Simulation summary

Task: estimate the DFT (r2SCAN) result for orthorhombic W4BeB3 (Pmm2).
Answer: convex hull distance ΔE_hull 9 meV atom⁻¹, crystal binding energy relative to isolated atoms 7.15 eV per atom, density of states at the Fermi level 0.36 per eV per atom, unenhanced Sommerfeld coefficient γ 6.72 mJ/(mol K²), density ρ 15.27 g/cm^3 and heat of formation with spin-orbit effects included -0.350 eV per atom

Q: What does DFT (r2SCAN) give for Ti3Ta3B4 (Amm2)?
A: The convex hull distance ΔE_hull is 27 meV atom⁻¹, the crystal binding energy relative to isolated atoms is 6.97 eV per atom, the density of states at the Fermi level is 0.78 per eV per atom, the unenhanced Sommerfeld coefficient γ is 18.3 mJ/(mol K²), the density ρ is 10.05 g/cm^3 and the heat of formation with spin-orbit effects included is -0.705 eV per atom.

Task: estimate the DFT (r2SCAN) result for NiIr3Sb8 (P2/m).
Answer: convex hull distance ΔE_hull 49 meV atom⁻¹, crystal binding energy relative to isolated atoms 4.21 eV per atom, density of states at the Fermi level 0.30 per eV per atom, unenhanced Sommerfeld coefficient γ 8.5 mJ/(mol K²), density ρ 9.95 g/cm^3 and heat of formation with spin-orbit effects included -0.338 eV per atom

In experiments on Pt5Al3 (Pbam), the formation enthalpy is -704 kJ/mol (quoted from the de Boer and Pretorius compilations). In experiments on Pt5Al3 (Pbam), the density is 15.342 g/cm³ (X-ray).
Task: estimate the DFT (r2SCAN) result for orthorhombic Pt5Al3 (Cmmm).
Answer: convex hull distance ΔE_hull 6 meV atom⁻¹, crystal binding energy relative to isolated atoms 5.85 eV per atom, density of states at the Fermi level 0.29 per eV per atom, unenhanced Sommerfeld coefficient γ 5.52 mJ/(mol K²), density ρ 15.07 g/cm^3 and heat of formation with spin-orbit effects included -0.919 eV per atom

Task: estimate the PBEsol+DMFT result for tetragonal LuZrTi2P2 (I4mm).
Answer: electronic specific-heat coefficient γ 12.876 mJ/(mol K²)

Q: What does DFT (r2SCAN) give for tetragonal NiCuSn4 (P4/mmm)?
A: The convex hull distance ΔE_hull is 69 meV atom⁻¹, the crystal binding energy relative to isolated atoms is 3.61 eV per atom, the density of states at the Fermi level is 0.36 per eV per atom, the unenhanced Sommerfeld coefficient γ is 5.10 mJ/(mol K²), the density ρ is 7.84 g/cm^3 and the heat of formation with spin-orbit effects included is -0.007 eV per atom.

Task: estimate the DFT (r2SCAN) result for Rh6ZnIn5 (Cmmm).
Answer: convex hull distance ΔE_hull 0.0 meV atom⁻¹, crystal binding energy relative to isolated atoms 4.36 eV per atom, density of states at the Fermi level 0.21 per eV per atom, unenhanced Sommerfeld coefficient γ 6.0 mJ/(mol K²) and density ρ 10.92 g/cm^3

Q: What does DFT (r2SCAN) give for monoclinic NaInW2O8 (P2/c)?
A: The vibrational entropy S_vib at T = 50 K is 18 J/(mol K), the vibrational entropy S_vib at T = 100 K is 62 J/(mol K), the vibrational entropy S_vib at T = 200 K is 158 J/(mol K), the vibrational entropy S_vib at T = 298 K is 239 J/(mol K), the vibrational entropy S_vib at T = 600 K is 415 J/(mol K) and the vibrational entropy S_vib at T = 1000 K is 559 J/(mol K).

Q: What does DFT (r2SCAN) give for La2FeCoSi2 (P-4m2)?
A: The convex hull distance ΔE_hull is 59 meV atom⁻¹, the crystal binding energy relative to isolated atoms is 4.98 eV per atom, the density of states at the Fermi level is 0.46 per eV per atom, the unenhanced Sommerfeld coefficient γ is 6.42 mJ/(mol K²) and the density ρ is 6.15 g/cm^3.

Task: estimate the DFT (r2SCAN) result for Nb4GaAl (P4/mcc).
Answer: convex hull distance ΔE_hull 85 meV atom⁻¹, crystal binding energy relative to isolated atoms 5.64 eV per atom, density of states at the Fermi level 0.59 per eV per atom, unenhanced Sommerfeld coefficient γ 8.28 mJ/(mol K²) and density ρ 7.53 g/cm^3

Task: estimate the r²SCAN, harmonic, at constant volume result for monoclinic Sr2ZnWO6.
Answer: harmonic heat capacity C_V at 298 K (r2SCAN) 201 J/(mol K)

Task: estimate the DFT (r2SCAN) result for Zn2BeO3 (Imm2).
Answer: C_V at 50 K 15.0 J/(mol K), C_V at 100 K 39.0 J/(mol K), C_V at 200 K 80.4 J/(mol K), C_V at 298 K 106.8 J/(mol K), C_V at 600 K 136.2 J/(mol K) and C_V at 1000 K 144.6 J/(mol K)